Pb2CuNpS5 (space group Cmc21) / r²SCAN shifted to the HSE06 gap / calculated onset above band gap: 0.38 eV / onset of direct absorption at 10 per μm: 1.28 eV / direct absorption at 589 nm: 17 per μm / efficiency of an ideal solar cell 0.5 μm thick by direct absorption: 10.2 %
KHoBeF6 (space group P2_1/m) / r2SCAN / quadrupole coupling size (Be): 0.111 MHz / highest NQR line (Be): 0.061 MHz
La2AsSb (space group P4/mmm) / PBEsol+D3(BJ) (remark: doubtful: it includes the strain energy of another functional's geometry) / formation energy: -1.28 eV per atom
CdO (space group I4/mcm) / r²SCAN shifted to the HSE06 gap / refractive index at long wavelengths: 2.06 / electronic permittivity: 4.25 / refractive index at 589 nm: 2.31 / birefringence at long wavelengths: 0.040 / birefringence at 589 nm: 0.048 / onset of direct absorption at 1 per μm: 1.92 eV; vs expt.: CdO (Fm-3m): refractive index = 2.37 (at 589 nm); CdO (rock salt, Fm-3m): electronic permittivity = 6.2
3R-TaS2 (space group R3m) / r2SCAN / least plasma energy over polarisations: 0.55 eV / ratio of the second-greatest to the greatest of the three principal plasma energies: 1 / share of sunlight that a flat surface absorbs: 70 % / transmittance of daylight through a film 10 nm thick: 72 % / plasmonic quality −ε1/ε2 at 633 nm: 0.00 / reflectance at 633 nm: 22 %
Hf4Se2TeS5 (space group Cm) / rVV10 / bulk modulus: 34 GPa
NaAmP2S6 (space group P-1) / r2SCAN / magnetisation: 0.30 T
Ti5Sb3 (101) surface (space group I4/mcm), slab thickness = 12.0 Å / MS-B86bl / work function: 3.87 eV
Pb8Te7Se (space group Fmm2) / PBEsol / energy of mixing from PbTe and PbSe in the Cmcm structure: 4.863 meV/atom
Ag2NbVS4 (space group P-6m2) / r2SCAN / electrons per atom (filled shells, S 3p): 4.6 / band centre from the Fermi level (filled shells, S 3p): -4.30 eV
Ca2NAt (space group R-3m) / HSE06 / calculated least direct gap: 2.51 eV / calculated band gap with spin-orbit coupling: 1.49 eV / calculated least direct gap with spin-orbit coupling: 1.49 eV
La4Co3RuSi4 (space group P-4m2) / r2SCAN / elastic constant (C11): 161 GPa / elastic constant (C12): 43.2 GPa / elastic constant (C13): 33.8 GPa / elastic constant (C33): 44.5 GPa / elastic constant (C44): 25.4 GPa / elastic constant (C66): 88.3 GPa
AuPbBi (space group P3m1) / OFR2 / volume: 28.1 Å³ per atom
Fm-3m ThGe(100) on F-43m GaP(100) / r²SCAN+rVV10 (remark: this method failed a lab check: work of separation) / work of separation: 1.42 J/m²
AgAuCu2Co2Sn2 (space group Pmmm), (2+2) SL / HSE06 (remark: doubtful: the cell isn't fully relaxed) / magnetic moment: 0.52 μB per atom
Sr3Al2MoO9 (space group P-3m1) / r2SCAN / highest phonon frequency: 834 cm-1 / mean phonon frequency: 364 cm-1 / Debye temperature of the mean phonon frequency: 698 K / widest phonon gap: 83 cm-1 / zero point energy: 67.7 meV/atom / isochoric specific heat at 298 K: 0.510 J/(g K)
MgAlGaSe4 (space group P2), (2+2) SL / SCAN / electron effective mass: 0.21 electron masses
LaYNi8Ge2 (space group Immm) / optB88-vdW (remark: doubtful: it includes the strain energy of another functional's geometry) / energy of mixing from LaNi4Ge and YNi4Ge in the Cmmm structure: 1.429 meV/atom
hexagonal InGaO3, F on the O site (F_O), 4f site at (1/3, 2/3, 0.09), at the chemical potential limit minimizing the defect formation energy / r²SCAN with HSE06 band edges / formation energy with Fermi level in mid gap: -1.33 eV
BaY2CoO5 (space group Immm) / r²SCAN+U / volume: 13.8 Å³ per atom; vs expt.: BaY2CoO5 (Pnma): volume = 13.78 Å³/atom (diffraction)
Zn2TeS (space group Cm) / r²SCAN + spin-orbit coupling / undoped Seebeck coefficient (900 K): -402 μV/K
Mn4Fe6Hg3 (space group P-4m2) / r2SCAN / largest atomic moment: 3.76 μB / magnetisation: 0.00 T / size of the spin polarisation at Fermi level: 0.00 % / lead of parallel spins over the best other order: -52 meV per magnetic atom
Cs2Cu2P6O18·8H2O (space group P-1) / r²SCAN+U / field gradient Vzz (Cs): -6.78 ×10²¹ V/m² / field gradient's asymmetry (Cs): 0.75 / quadrupole coupling size (Cs): 0.562 MHz / highest NQR line (Cs): 0.113 MHz
InSe (space group I4/mmm) / HSE06 + spin-orbit coupling / undoped carriers of each sign (300 K): 1e+18 per cm³ / undoped carriers of each sign (600 K): 1e+19 per cm³ / undoped carriers of each sign (900 K): 3.2e+19 per cm³